We ran r²SCAN on Sr3In(BO3)3 (R-3) (T/K = 300) and found that its lattice contribution to the thermal conductivity is 1.8 W/(m K), its isotope-pure lattice thermal conductivity (LTC) is 1.8 W/(m K), its κ_lat (grain size 100 nm) is 1.6 W/(m K), its lattice thermal diffusivity is 0.80 mm²/s, its heat capacity at constant volume (C_v) is 2.30 MJ/(m³ K) and its anharmonic phonon linewidth as a percentage of phonon frequency (weighted by heat capacity) is 3.1.
We ran r²SCAN on AgAuTeS3 (P2_1/m) (T/K = 300) and found that its lattice contribution to the thermal conductivity is 2.0 W/(m K), its isotope-pure lattice thermal conductivity (LTC) is 2.0 W/(m K), its κ_lat (grain size 100 nm) is 1.3 W/(m K), its lattice thermal diffusivity is 1.2 mm²/s, its heat capacity at constant volume (C_v) is 1.64 MJ/(m³ K) and its anharmonic phonon linewidth as a percentage of phonon frequency (weighted by heat capacity) is 3.4.
When CdSeO4·H2O (P2_1/c) (T/K = 300) is calculated with r²SCAN, the lattice contribution to the thermal conductivity is 1.6 W/(m K), the isotope-pure lattice thermal conductivity (LTC) is 1.6 W/(m K), the κ_lat (grain size 100 nm) is 1.3 W/(m K), the lattice thermal diffusivity is 0.69 mm²/s and the heat capacity at constant volume (C_v) is 2.27 MJ/(m³ K).
We ran r2SCAN+rVV10 on demicheleite-(Br) (BiSBr) (Pnma) (T/K = 300) and found that its lattice contribution to the thermal conductivity is 1.2 W/(m K), its isotope-pure lattice thermal conductivity (LTC) is 1.2 W/(m K), its κ_lat (grain size 100 nm) is 0.96 W/(m K), its lattice thermal diffusivity is 0.83 mm²/s, its heat capacity at constant volume (C_v) is 1.44 MJ/(m³ K) and its anharmonic phonon linewidth as a percentage of phonon frequency (weighted by heat capacity) is 2.7.
We ran r2SCAN+U on Cr2SnTeO8 (Cmmm) (at 300 K) and found that its lattice thermal conductivity κ_L in the a direction is 34 W/(m K), its b-direction phonon thermal conductivity k_ph is 26 W/(m K) and its lattice thermal conductivity along the c axis is 47 W/(m K).
When ZnTe (F-43m) (at 300 K) is calculated with r2SCAN+rVV10, the lattice contribution to the thermal conductivity is 21 W/(m K), the isotope-pure lattice thermal conductivity (LTC) is 22 W/(m K), the κ_lat (grain size 100 nm) is 6.9 W/(m K), the lattice thermal diffusivity is 15 mm²/s, the heat capacity at constant volume (C_v) is 1.42 MJ/(m³ K) and the anharmonic phonon linewidth as a percentage of phonon frequency (weighted by heat capacity) is 1.1. Measurements on it find a thermal conductivity of 18 W/(m K) (300 K).
We ran r²SCAN on LiErP4O12 (C2/c) (at 600 K) and found that its lattice thermal conductivity κ_L in the a direction is 1.8 W/(m K), its b-direction phonon thermal conductivity k_ph is 1.6 W/(m K) and its lattice thermal conductivity along the c axis is 1.4 W/(m K).
When LaGaOSe2 (Pca2_1) (T/K = 600) is calculated with r²SCAN, the lattice contribution to the thermal conductivity is 2.0 W/(m K), the isotope-pure lattice thermal conductivity (LTC) is 2.0 W/(m K), the κ_lat (grain size 100 nm) is 1.6 W/(m K), the lattice thermal diffusivity is 1.1 mm²/s, the heat capacity at constant volume (C_v) is 1.84 MJ/(m³ K) and the anharmonic phonon linewidth as a percentage of phonon frequency (weighted by heat capacity) is 3.7.
When AgZnGaS3 (Cm) (T/K = 600) is calculated with r²SCAN, the lattice contribution to the thermal conductivity is 1.3 W/(m K), the isotope-pure lattice thermal conductivity (LTC) is 1.3 W/(m K), the κ_lat (grain size 100 nm) is 0.93 W/(m K), the lattice thermal diffusivity is 0.67 mm²/s, the heat capacity at constant volume (C_v) is 1.94 MJ/(m³ K) and the anharmonic phonon linewidth as a percentage of phonon frequency (weighted by heat capacity) is 6.7.
When MgSnN2 (I-42d) (T/K = 300) is calculated with r²SCAN, the lattice thermal conductivity κ_L in the a direction is 48 W/(m K), the b-direction phonon thermal conductivity k_ph is 48 W/(m K) and the lattice thermal conductivity along the c axis is 58 W/(m K).
We ran r²SCAN on MoIr3 (P63/mmc) (at 600 K) (remark: metallic, and in good metals electrons carry most of the heat; by r2SCAN, their part is 50 W/(m K) at 300 K; the lattice part leaves out scattering by electrons, so may be too high) and found that its lattice thermal conductivity κ_L in the a direction is 6.3 W/(m K), its b-direction phonon thermal conductivity k_ph is 6.3 W/(m K) and its lattice thermal conductivity along the c axis is 8.8 W/(m K).
When PtSiS (Pca21) (at 600 K) is calculated with r²SCAN, the lattice thermal conductivity κ_L in the a direction is 17 W/(m K), the b-direction phonon thermal conductivity k_ph is 12 W/(m K) and the lattice thermal conductivity along the c axis is 18 W/(m K).